According to r2SCAN, amorphous Fe76B16Y8 (remark: a learned potential made the glass) has a phonon contribution to the entropy at 300 K of 3.27 k_B per atom and a zero point energy EZP of 44.6 meV atom⁻¹. At the PBEsol+DMFT level, Zr2CoZn (P4/mmm) (remark: not the ground state; doubtful: differences from other cells or methods may come from unequal k-meshes, smearings or other settings) shows an electronic specific heat coefficient of 9.400 mJ/(mol K²). At the r2SCAN level, ScTiCo2 (P4/mmm) shows a ΔE_hull of 0.0 meV atom⁻¹, an E_coh per atom of 4.92 eV atom⁻¹, a density of states at the Fermi energy of 0.37 per eV per atom, a band-structure Sommerfeld coefficient γ_band of 3.44 mJ/(mol K²) and a D_calc of 6.08 g cm⁻³. According to r2SCAN, CaLuS2 (P4/mmm) has a wavenumber of the lowest-lying optical phonon at the Brillouin zone centre (negative if imaginary) of 112.8 cm-1, a coefficient of linear expansion at 300 K averaged over the three principal axes of 12.08 ppm/K, a CTE perpendicular to c at 300 K of 12.51 ppm/K, a linear thermal expansion coefficient parallel to the c axis at 300 K of 11.23 ppm/K, a mean Gruneisen parameter ⟨γ⟩ (300 K) of 1.694 and an isobaric heat capacity at 300 K of 93.64 J/(mol K). According to PBEsol+DMFT, MnCo4Pd (P3m1) has an electronic specific heat coefficient of 75.06 mJ/(mol K²). According to r2SCAN+rVV10, harmonic, at constant volume, K3BiTe3 (P213) has a Cv (r2SCAN, harmonic, T = 298 K) of 171.5 J/(mol K). According to PBEsol+DMFT, Pt3Ni5 (I-4m2) has an electronic specific heat coefficient of 68.904 mJ/(mol K²). According to r2SCAN, Pd7In (Fm-3m) has a ΔE_hull of 13 meV atom⁻¹, an E_coh per atom of 4.13 eV atom⁻¹, a density of states at the Fermi energy of 1.35 per eV per atom, a band-structure Sommerfeld coefficient γ_band of 25.44 mJ/(mol K²) and a D_calc of 11.59 g cm⁻³. According to PET-OMat, harmonic, at constant volume, on a structure that the potential relaxed and DFT didn't, Sr2Co2ScN3 (Cmc21) has a constant-volume heat capacity CV at 298 K (MLIP, harmonic approximation) of 162.4 J/(mol K). According to PBEsol+DMFT, Rh2AlGa (R-3m) (2 + 2 superlattice) has an electronic specific heat coefficient of 2.964 mJ/(mol K²). At the r2SCAN level, V5Se4 (C2/m) shows a volume V at T = 300 K of 18.63 A^3/atom, a density at 300 K of 5.65 g cm⁻³, a static bulk modulus of 60 GPa, a bulk modulus K at T = 0 K of 58 GPa, a bulk modulus K at T = 300 K of 56 GPa and a constant-pressure heat capacity at 300 K of 212.4 J/(mol K). According to r2SCAN, RuBiAsO (P4/nmm) has a ΔE_hull of 125 meV atom⁻¹, an E_coh per atom of 4.15 eV atom⁻¹, a density of states at the Fermi energy of 0.31 per eV per atom, a band-structure Sommerfeld coefficient γ_band of 2.96 mJ/(mol K²), a D_calc of 9.47 g cm⁻³ and a formation energy per atom including spin-orbit coupling of -0.477 eV atom⁻¹. According to PBEsol+DMFT, CoSn2 (I4/mcm) (-1.2% uniaxial strain along [100]) has an electronic specific heat coefficient of 4.698 mJ/(mol K²). According to r2SCAN, La4FeSn (Immm) has a ΔE_hull of 89 meV atom⁻¹, an E_coh per atom of 4.22 eV atom⁻¹, a density of states at the Fermi energy of 0.85 per eV per atom, a band-structure Sommerfeld coefficient γ_band of 12.06 mJ/(mol K²), a D_calc of 6.66 g cm⁻³ and a formation energy per atom including spin-orbit coupling of -0.282 eV atom⁻¹. At the r2SCAN level, Cu11Sb3 with Au on 10 of 22 Cu sites and Zn on 3 of 6 Sb sites shows a volume change relative to the constituent elements of -4.80 %, a formation enthalpy of -0.0184 eV/atom and a reaction energy for formation from competing phases of 0.066 eV/atom. According to r2SCAN, HfTiSn (P63/mmc) has a ΔE_hull of 52 meV atom⁻¹, an E_coh per atom of 5.15 eV atom⁻¹, a density of states at the Fermi energy of 0.22 per eV per atom, a band-structure Sommerfeld coefficient γ_band of 1.53 mJ/(mol K²), a D_calc of 9.73 g cm⁻³ and a formation energy per atom including spin-orbit coupling of -0.379 eV atom⁻¹. According to r2SCAN+U, quasi-harmonic to first order, at constant pressure, with the electrons' part, if any, LaTiSbO6 (P6322) has a heat capacity at constant pressure at 300 K (r2SCAN+U) of 170.1 J/(mol K). According to r2SCAN, La2Fe2Si2B (C2/m) has a ΔE_hull of 101 meV atom⁻¹, an E_coh per atom of 5.14 eV atom⁻¹, a density of states at the Fermi energy of 0.37 per eV per atom, a band-structure Sommerfeld coefficient γ_band of 6.09 mJ/(mol K²) and a D_calc of 5.82 g cm⁻³. According to r2SCAN, Ta13Mo3 (Amm2) has a ΔE_hull of 39 meV atom⁻¹, an E_coh per atom of 7.58 eV atom⁻¹, a density of states at the Fermi energy of 1.09 per eV per atom, a band-structure Sommerfeld coefficient γ_band of 41.0 mJ/(mol K²), a D_calc of 15.62 g cm⁻³ and a formation energy per atom including spin-orbit coupling of -0.060 eV atom⁻¹. At the r2SCAN level, Zn2InGa6 (C2/m) shows a ΔE_hull of 107 meV atom⁻¹, an E_coh per atom of 2.38 eV atom⁻¹, a density of states at the Fermi energy of 0.36 per eV per atom, a band-structure Sommerfeld coefficient γ_band of 7.56 mJ/(mol K²) and a D_calc of 6.48 g cm⁻³. At the r2SCAN level, Dy3WO6(BO3) (P63) shows a Cv (T = 50 K) of 46 J/(mol K), a Cv (T = 100 K) of 112 J/(mol K), a Cv (T = 200 K) of 200 J/(mol K), a Cv (T = 298 K) of 252 J/(mol K), a Cv (T = 600 K) of 314 J/(mol K) and a Cv (T = 1000 K) of 335 J/(mol K). According to r2SCAN, TiCr3Ge2C2 (P3m1) has a ΔE_hull of 15 meV atom⁻¹, an E_coh per atom of 5.02 eV atom⁻¹, a density of states at the Fermi energy of 0.50 per eV per atom, a band-structure Sommerfeld coefficient γ_band of 9.44 mJ/(mol K²) and a D_calc of 6.30 g cm⁻³. At the r2SCAN level, V3Zn2N (P4132) shows a ΔE_hull of 0.0 meV atom⁻¹, an E_coh per atom of 4.27 eV atom⁻¹, a density of states at the Fermi energy of 0.27 per eV per atom, a band-structure Sommerfeld coefficient γ_band of 3.84 mJ/(mol K²) and a D_calc of 7.13 g cm⁻³. At the r2SCAN level, C49 ZrSi2 shows a ΔE_hull of 0.0 meV atom⁻¹, an E_coh per atom of 5.67 eV atom⁻¹, a density of states at the Fermi energy of 0.21 per eV per atom, a band-structure Sommerfeld coefficient γ_band of 1.50 mJ/(mol K²) and a D_calc of 4.87 g cm⁻³. As measured, it has a density of 4.88 g/cm³ (orthorhombic, theoretical density). According to PBEsol+DMFT, La5Nb2O12 (C2/m) (+0.75% uniaxial strain along [100]) has an electronic specific heat coefficient of 6.74 mJ/(mol K²). According to r2SCAN, BiCu6O8Br (Fm-3m) has a ΔE_hull of 0.0 meV atom⁻¹, an E_coh per atom of 3.96 eV atom⁻¹, a density of states at the Fermi energy of 0.05 per eV per atom, a band-structure Sommerfeld coefficient γ_band of 1.8 mJ/(mol K²), a D_calc of 6.72 g cm⁻³ and a formation energy per atom including spin-orbit coupling of -0.821 eV atom⁻¹. According to r2SCAN+U, Yb2NiRuO6 (C2/m) has a ΔE_hull of 83 meV atom⁻¹, a density of states at the Fermi energy of 0.89 per eV per atom, a band-structure Sommerfeld coefficient γ_band of 21.0 mJ/(mol K²), a D_calc of 8.81 g cm⁻³ and a formation energy per atom including spin-orbit coupling of -2.370 eV atom⁻¹. According to r2SCAN+DMFT at 600 K with a fixed double counting, paramagnetic, CoSi (Pnma) has an energy gap from paramagnetic DMFT of 0.0 eV, a mass enhancement m*/m from DFT+DMFT of 1.42, a Sommerfeld parameter γ per f.u. in dynamical mean-field theory (DMFT) of 3.7 mJ/(mol K²), a maximum instantaneous local moment along a single axis (DMFT) of 1.31 μ_B and a largest long-lived local moment along one axis in paramagnetic DMFT of 0.16 μ_B. As measured, CoSi (P213) has a Sommerfeld coefficient of 1 mJ/(mol K²) (at a low temperature, from the heat capacity, on a single crystal). According to r2SCAN, Zr2InC MAX phase (P63/mmc) has a vibrational entropy S_vib at T = 50 K of 10.0 J/(mol K), a vibrational entropy S_vib at T = 100 K of 34.4 J/(mol K), a vibrational entropy S_vib at T = 200 K of 77.6 J/(mol K), a vibrational entropy S_vib at T = 298 K of 109.6 J/(mol K), a vibrational entropy S_vib at T = 600 K of 173.2 J/(mol K) and a vibrational entropy S_vib at T = 1000 K of 222.8 J/(mol K). According to r2SCAN, Sr8Ga3 (P-1) has a ΔE_hull of 34 meV atom⁻¹, an E_coh per atom of 2.33 eV atom⁻¹, a density of states at the Fermi energy of 0.20 per eV per atom, a band-structure Sommerfeld coefficient γ_band of 5.1 mJ/(mol K²) and a D_calc of 3.63 g cm⁻³. At the r2SCAN level, PdSn2 in which aluminum replaces 2 of 16 tin atoms shows a volume change relative to the constituent elements of -5.98 %, a formation enthalpy of -0.4397 eV/atom and a reaction energy for formation from competing phases of 0.0306 eV/atom. According to r2SCAN, CdBeSe2 (I-42d) has a vibrational entropy S_vib at T = 50 K of 17.6 J/(mol K), a vibrational entropy S_vib at T = 100 K of 47.2 J/(mol K), a vibrational entropy S_vib at T = 200 K of 94.8 J/(mol K), a vibrational entropy S_vib at T = 298 K of 128.4 J/(mol K), a vibrational entropy S_vib at T = 600 K of 193.6 J/(mol K) and a vibrational entropy S_vib at T = 1000 K of 243.6 J/(mol K).